Simulation summary

Compound  Symmetry  System  Method  Remark  Result  lab value
O5 V1 W1  Amm2  on the lattice of RuWO5  PBEsol+DMFT  -  γ 59.206 mJ/(mol K²)  -
Ga1 Y3  Immm  -  r2SCAN  -  E_above_hull 77 meV atom⁻¹; cohesive energy (E_coh) 4.13 eV/atom; density of states at the Fermi level 0.83 per eV per atom; bare Sommerfeld coefficient 7.80 mJ/(mol K²); ρ 5.01 g/cc  -
germanium-antimony-tellurium-sulfur glass (5 at.% Ge, 18 at.% Sb, 19 at.% Te and 58 at.% S)  -  -  r2SCAN+rVV10  a learned potential made the glass  lattice vibrational entropy at room temperature 4.57 k_B per atom; E_ZPE 32.3 meV atom⁻¹  -
Mg2 Ni15 Sr2  R3̄m  -  r2SCAN  -  E_above_hull 56 meV atom⁻¹; cohesive energy (E_coh) 4.05 eV/atom; density of states at the Fermi level 0.96 per eV per atom; bare Sommerfeld coefficient 42.8 mJ/(mol K²); ρ 7.23 g/cc  -
La₃₉.₂Zr₄.₄O₃₄.₄N₂₂ glass  -  -  r2SCAN+rVV10  a learned potential made the glass  lattice vibrational entropy at room temperature 3.30 k_B per atom; E_ZPE 47.9 meV atom⁻¹  -
Ba1 Ni1 O6 Sr1 W1  F4̄3m  -  a learned potential, harmonic, at constant volume, on a structure that the potential relaxed and DFT didn't  -  harmonic vibrational heat capacity at T = 298 K using a machine-learning force field (MLFF) 199 J/(mol K)  -
γ-cobalt(II) metavanadate (CoV2O6)  P1̄  -  r2SCAN+U  -  S_vib(50 K) 6.3 J/(mol K); S_vib(100 K) 32.4 J/(mol K); S_vib(200 K) 98.1 J/(mol K); S_vib(298 K) 155.7 J/(mol K); S_vib(600 K) 286.2 J/(mol K); S_vib(1000 K) 393.3 J/(mol K)  -
Sn1 Ti2 V1  -  (110)-oriented film, about 12 Å thick (on the ordered crystal's own axes), with Si for the outermost Sn  PBEsol+DMFT  -  γ 19.672 mJ/(mol K²)  -
Cr1 F6 W1  R3̄  -  r2SCAN+U  -  constant-volume heat capacity at 50 K 28.8 J/(mol K); constant-volume heat capacity at 100 K 76.0 J/(mol K); constant-volume heat capacity at 200 K 134.4 J/(mol K); constant-volume heat capacity at 298 K 162.4 J/(mol K); constant-volume heat capacity at 600 K 188.8 J/(mol K); constant-volume heat capacity at 1000 K 195.2 J/(mol K)  -
disodium trithiocarbonate (Na2CS3)  C2/c  -  r2SCAN  -  S_vib(50 K) 27.0 J/(mol K); S_vib(100 K) 70.8 J/(mol K); S_vib(200 K) 137.4 J/(mol K); S_vib(298 K) 184.8 J/(mol K); S_vib(600 K) 277.8 J/(mol K); S_vib(1000 K) 351.6 J/(mol K)  -
Be2 Mg1 N2  P3̄m1  -  PET-OMAD-S (machine-learned potential)  -  lowest optical phonon frequency at Γ (imaginary shown as negative) 325.2 cm⁻¹; coefficient of linear expansion at room temperature averaged over the three principal axes 7.162 ×10⁻⁶ K⁻¹; linear thermal expansion coefficient perpendicular to the c axis at room temperature 7.460 ×10⁻⁶ K⁻¹; linear thermal expansion coefficient parallel to the c axis at room temperature 6.567 ×10⁻⁶ K⁻¹; thermodynamic Grüneisen parameter γth at room temperature 1.291; Cp at room temperature 72.90 J/(mol K)  -
MoPd  Pmma  -  PBEsol+DMFT  -  γ 4.686 mJ/(mol K²)  -
Sc4Ga3Sn  Pmm2  -  r2SCAN  -  E_above_hull 27 meV atom⁻¹; cohesive energy (E_coh) 4.16 eV/atom; density of states at the Fermi level 0.79 per eV per atom; bare Sommerfeld coefficient 14.80 mJ/(mol K²); ρ 5.04 g/cc; E_form (SOC) -0.671 eV/atom  -
Ni1 Pt1  C2/m  -  r2SCAN  -  E_above_hull 35 meV atom⁻¹; cohesive energy (E_coh) 5.26 eV/atom; density of states at the Fermi level 0.97 per eV per atom; bare Sommerfeld coefficient 4.58 mJ/(mol K²); ρ 16.04 g/cc; E_form (SOC) -0.090 eV/atom  Ni1 Pt1 (P4/mmm): formation enthalpy = -19 kJ/mol, or -0.096 eV/atom (298 K, calorimetry); Pt0.5Ni0.5 (alloy, disordered fcc, Fm-3m): Sommerfeld coefficient = 12.81 mJ/(mol K²) (polycrystal, disordered, low-temperature specific heat)
Ge1 Pt1 Se4  C2/m  -  r2SCAN+rVV10  -  S_vib(50 K) 19.8 J/(mol K); S_vib(100 K) 66.6 J/(mol K); S_vib(200 K) 147.0 J/(mol K); S_vib(298 K) 202.2 J/(mol K); S_vib(600 K) 303.6 J/(mol K); S_vib(1000 K) 379.2 J/(mol K)  -
Hf3As  C2/c  -  r2SCAN  -  E_above_hull 0.0 meV atom⁻¹; cohesive energy (E_coh) 6.21 eV/atom; density of states at the Fermi level 0.50 per eV per atom; bare Sommerfeld coefficient 4.72 mJ/(mol K²); ρ 12.71 g/cc; E_form (SOC) -0.721 eV/atom  -
Cr1 Hf1 V1  Imma  -  r2SCAN  -  E_above_hull 32 meV atom⁻¹; cohesive energy (E_coh) 4.81 eV/atom; density of states at the Fermi level 1.44 per eV per atom; bare Sommerfeld coefficient 10.20 mJ/(mol K²); ρ 9.75 g/cc; E_form (SOC) 0.025 eV/atom  -
RbPSeS2  Immm  -  r2SCAN+rVV10  -  constant-volume heat capacity at 50 K 48.0 J/(mol K); constant-volume heat capacity at 100 K 76.5 J/(mol K); constant-volume heat capacity at 200 K 100.5 J/(mol K); constant-volume heat capacity at 298 K 110.5 J/(mol K); constant-volume heat capacity at 600 K 120.5 J/(mol K); constant-volume heat capacity at 1000 K 123.0 J/(mol K)  -
Ge1 Pd1 Zr1  P2₁/m  -  r2SCAN  -  E_above_hull 0.0 meV atom⁻¹; cohesive energy (E_coh) 5.50 eV/atom; density of states at the Fermi level 0.26 per eV per atom; bare Sommerfeld coefficient 1.83 mJ/(mol K²); ρ 8.73 g/cc  -
Co1 Hf4 Ru3  Pmmm  -0.5% biaxial strain in the (001) plane  PBEsol+DMFT  -  γ 17.008 mJ/(mol K²)  -
Ba1 Mn1 S5 Sc2  Pnnm  -  PET-OMat, harmonic, at constant volume, on a structure that the potential relaxed and DFT didn't  -  harmonic vibrational heat capacity at T = 298 K using a machine-learning force field (MLFF) 207.9 J/(mol K)  -
C3 Co3 Mo4 Sc2  C2/c  -  r2SCAN  -  E_above_hull 87 meV atom⁻¹; cohesive energy (E_coh) 5.85 eV/atom; density of states at the Fermi level 0.41 per eV per atom; bare Sommerfeld coefficient 11.5 mJ/(mol K²); ρ 7.26 g/cc  -
Eu1 Ge3 Ir1  I4mm  -  r2SCAN  -  E_above_hull 0.0 meV atom⁻¹; cohesive energy (E_coh) 4.83 eV/atom; density of states at the Fermi level 0.46 per eV per atom; bare Sommerfeld coefficient 5.40 mJ/(mol K²); ρ 9.48 g/cc; E_form (SOC) -0.637 eV/atom  -
Nb1 Ru1 Si2  Pnma  -  PBEsol, harmonic, at constant volume  -  isochoric heat capacity at T = 298 K from harmonic lattice dynamics (DFT-PBEsol) 87.2 J/(mol K)  -
VSe2  Cmce  -  PBEsol+DMFT  -  γ 16.272 mJ/(mol K²)  -
Ag1 In5 Ti6  Cmmm  -  r2SCAN  -  E_above_hull 0.0 meV atom⁻¹; cohesive energy (E_coh) 3.83 eV/atom; density of states at the Fermi level 0.27 per eV per atom; bare Sommerfeld coefficient 7.7 mJ/(mol K²); ρ 7.07 g/cc  -
tetragonal MnFeAs  P4/nmm  -  r2SCAN  -  E_above_hull 4 meV atom⁻¹; cohesive energy (E_coh) 3.88 eV/atom; density of states at the Fermi level 0.34 per eV per atom; bare Sommerfeld coefficient 2.40 mJ/(mol K²); ρ 7.03 g/cc  -
ZrRu5Ga4  P4/mmm  -  r2SCAN  -  E_above_hull 73 meV atom⁻¹; cohesive energy (E_coh) 5.25 eV/atom; density of states at the Fermi level 0.64 per eV per atom; bare Sommerfeld coefficient 15.0 mJ/(mol K²); ρ 10.18 g/cc  -
fcc copper  -  -  r2SCAN with the coupling to phonons  -  linear specific heat coefficient γel (r2SCAN, incl. any SOC correction) 0.76 mJ/(mol K²)  Sommerfeld coefficient = 0.7 mJ/(mol K²) (ac calorimetry)
Al4 Ga1 Ni1  I4₁/amd  -  r2SCAN  -  E_above_hull 0.0 meV atom⁻¹; cohesive energy (E_coh) 3.93 eV/atom; density of states at the Fermi level 0.23 per eV per atom; bare Sommerfeld coefficient 3.24 mJ/(mol K²); ρ 4.00 g/cc  -
ordered Na₂ZnGe₀.₅Si₀.₅  Amm2  -  r2SCAN  -  E_above_hull 0.0 meV atom⁻¹; cohesive energy (E_coh) 2.12 eV/atom; density of states at the Fermi level 0.06 per eV per atom; bare Sommerfeld coefficient 0.56 mJ/(mol K²); ρ 2.95 g/cc  -
Ga1 O6 Te1 Y1  P3̄1c  -  r2SCAN  -  constant-volume heat capacity at 50 K 20.7 J/(mol K); constant-volume heat capacity at 100 K 61.2 J/(mol K); constant-volume heat capacity at 200 K 126.9 J/(mol K); constant-volume heat capacity at 298 K 164.7 J/(mol K); constant-volume heat capacity at 600 K 206.1 J/(mol K); constant-volume heat capacity at 1000 K 216.9 J/(mol K)  -